Calculated properties

Crystal; Space group; Case; measured; Theory; Remark; Result
Al3BO6; Pnma; -; -; r2SCAN; -; "ρ_calc 3.77 g/cm^3; ΔE vs. competing phases 14 meV per atom; cohesive energy E_c 6.53 eV atom⁻¹"
Ga2TeSe; P-3m1; 2D sheet, layer count 1; -; PBE+D4; -; effective mass of electrons 0.16 m₀
Li2ThN2; P-3m1; temperature: 300, carriers: holes, doping: 19; -; r2SCAN; -; "second-best-axis μ_p at room temperature computed with AMSET 61 cm² V⁻¹ s⁻¹; hole mobility at p = 10¹⁹ cm⁻³ and 300 K (AMSET) 57 cm² V⁻¹ s⁻¹; hole conductivity σ_p from AMSET (10¹⁹ holes/cm³, 300 K) 92 S/cm; p-type zT_max at room temperature for an assumed κ_lat 0.32"
(C4H4N2)(Br2); C2/m; -; -; r2SCAN+D4; -; net spin moment 0.00 μB per atom
L12 Ni3Ge; -; -; a = 3.57 Å (ordered Cu3Au type); PBEsol; -; "ρ_calc 9.423 g/cm^3; mean distance to the closest neighbouring atom 2.493 Å; unit-cell parameter a 3.526 Å; avg. NN distance at the Ge site (12 neighbors) 2.493 Å"
L12 ScAl3; Pm-3m; -3% biaxial strain in the (110) plane; -; revPBE; -; "density of electronic states g(E) within roughly 0.2 eV on either side of the Fermi level 0.333 states/eV per atom; Fermi-surface average of v_F 6.850 10⁵ m/s; elastic strain energy 20.07 meV per atom; avg. in-plane stress (+ = tension) -6.594 GPa"
CaLa3Co3C3; Imm2; -; -; r2SCAN; -; "ρ_calc 5.48 g/cm^3; cohesive energy E_c 5.19 eV atom⁻¹; total DOS at the Fermi energy 0.409 per eV per atom"
TlGaAs2; Pmc2_1; temperature: 300, doping: 20; -; a relaxation time of 10 fs in r2SCAN with spin-orbit coupling; -; "(S²σ)_max for electron doping (CRTA, τ = 10 fs, T = 300 K) 1.4 μW/(cm K²); p-type power factor maximised over carrier concentration at room temperature for a 10 fs scattering time 3.3 μW/(cm K²)"
ZnSiN2; P3m1; -; -; PET-OMAD-S (machine-learned potential); without LO-TO splitting; highest-frequency Γ mode without LO–TO splitting 997 1/cm
awaruite (FeNi3); -; -; volume = 11.14 Å³/atom (diffraction); r2SCAN; -; atomic volume 10.8 Å³/atom
Li2PdPt; R-3m; -; -; r2SCAN; -; enthalpy of formation -0.52 eV atom⁻¹
LuTiVB6; P-6m2; -; -; r2SCAN; -; "ρ_calc 6.91 g/cm^3; cohesive energy E_c 6.49 eV atom⁻¹; total DOS at the Fermi energy 0.14 per eV per atom"
rock-salt NaCl; Fm-3m; -; -; r2SCAN0; -; net spin moment 0.00 μB per atom
HfWN; P3m1; -; -; PW91; -; "density of electronic states g(E) within roughly 0.2 eV on either side of the Fermi level 0.315 states/eV per atom; Fermi-surface average of v_F 6.168 10⁵ m/s"
AlB2-type HfB2; P6/mmm; -; volume = 9.90 Å³/atom (diffraction); MACE-MPA-0 (machine-learned potential); -; atomic volume 10.0 Å³/atom
KCr2F5; P2_1/m; -; -; r2SCAN+U+rVV10; -; "highest magnetic moment on any atom 3.05 μB; magnetisation μ_0M 0.00 T; min(E_non-FM) − E_FM -1 meV per magnetic atom"
TiAl; I4_1/amd; -; -; rev-vdW-DF2; doubtful: the average over energy may be far from the value at the Fermi level itself, and can even change the other way; density of electronic states g(E) within roughly 0.2 eV on either side of the Fermi level 0.609 states/eV per atom
NaInO2; R-3m; -; -; PBEsol; -; "Voigt–Reuss–Hill shear modulus 58.74 GPa; E_VRH 147.3 GPa; elastic stiffness coefficient c11 222.9 GPa; elastic stiffness coefficient c12 76.12 GPa; elastic stiffness coefficient c13 45.08 GPa"
KBa4Nb3S12; P-1; -; -; r2SCAN+rVV10; -; enthalpy of formation -1.71 eV atom⁻¹
Ba2CaLaSb3; Pnma; -; -; r2SCAN+rVV10; -; calculated direct band gap 0.78 eV
MgZnO2; P3m1; (0001) in-plane biaxial strain of -0.75%; -; PBEsol; -; bulk modulus 137 GPa
KFeBr4; I-4; -; -; r2SCAN+U; -; net spin moment 0.00 μB per atom
AgSc2Se4; Fd-3m; -; -; r2SCAN+rVV10; -; "ρ_calc 4.96 g/cm^3; ΔE vs. competing phases 71 meV per atom; cohesive energy E_c 4.57 eV atom⁻¹; total DOS at the Fermi energy 0.37 per eV per atom"
W2AgPt; Pmm2; -; -; r2SCAN; -; minimum optical phonon frequency ω_min at the Γ point (imaginary modes negative) 57.26 1/cm
clausthalite (PbSe); -; -; volume = 28.67 Å³/atom (298 K, diffraction); r2SCAN+rVV10; -; atomic volume 29.1 Å³/atom
K2NiCl6; Fm-3m; start: r²SCAN; -; G0W0@r2SCAN; -; difference between the direct and fundamental band gaps (G0W0 from r2SCAN) 0.03 eV
EuZn2As2; P-3m1; face: (0 0 1); -; r2SCAN+rVV10, with faces that PET-OMat relaxed and DFT didn't; -; formation energy ΔE_f of a 5 nm nanocrystal, based on slabs optimized with a machine-learning force field alone -0.754 eV atom⁻¹
rhombohedral BiAlO3; R3c; -; -; DD-r2SCANH with spin-orbit coupling; -; DD-r2SCANH minimum direct gap minus fundamental gap 0.02 eV
Ge2SiH; P1; -; -; r2SCAN+rVV10; -; "m_h* along the heaviest direction 33.37 m₀; splitting between the top two valence bands at the VBM 0.00 eV; closest approach in energy of the next band to the lowest conduction band in the vicinity of the CBM 0.08 eV; minimum energy spacing between the highest and second-highest valence bands near the band edge 0.00 eV; energy separation between the CBM and the opposite-spin conduction band edge 0.00 eV; splitting between the spin-up and spin-down valence band maxima 0.00 eV"
InGaO3; R-3; neutral Ga vacancy, 40-atom cell; -; PBEsol; -; "mean outward NN displacement Δr around the defect 0.201 Å; largest host-atom relaxation distance 0.281 Å"
GaSb; -; pressurized to 2 GPa; GaSb (F-43m) at ambient pressure: electron mass = 0.039 m_e; LDA; -; effective mass of electrons 0.02 m₀
CsNi2As2; I4/mmm; -; -; r2SCAN+rVV10; -; ρ_calc 5.95 g/cm^3